hybrid DFT (HSE06) predicts that CuCo$_2$(PO$_4$)$_2$ in P-1 has a computed E$_g$^dir of 3.47 eV. hybrid DFT (HSE06) predicts that CuTa$_2$F$_{12}$ in P-1 has a computed E$_g$^dir of 4.98 eV and a computed E$_g$^SOC of 4.97 eV. hybrid DFT (HSE06) gives Y2ScIn3Te6 in C2/m a computed E$_g$^dir of 0.71 eV and a computed E$_g$^SOC of 0.00 eV. hybrid DFT (HSE06) predicts that C10H15N9Zn in P-1 has a computed E$_g$^dir of 3.19 eV and a computed E$_g$^SOC of 3.17 eV. hybrid DFT (HSE06) predicts that lithium hexafluorotantalate in Fm-3m has a computed E$_g$^dir of 8.48 eV, a computed E$_g$^SOC of 8.33 eV and a computed direct band gap with SOC of 8.33 eV. r2SCAN+U gives CsMo(AsO$_4$)$_2$ in P-1 a computed E$_g$^dir of 1.44 eV. GW (G0W0 from r2SCAN) gives CaY$_2$O$_4$ in Fd-3m a computed E$_g$^dir of 6.57 eV, a Z factor at the valence band edge of 0.77, a quasiparticle residue at the bottom of the conduction band of 0.85, a computed E$_g$^SOC of 6.47 eV and a computed direct band gap with SOC of 6.56 eV. hybrid DFT (HSE06) gives alpha-silver aluminate a computed E$_g$^dir of 4.16 eV and a computed E$_g$^SOC of 2.80 eV. Experimentally, it has an optical gap of 3.6 eV (powder, diffuse reflectance).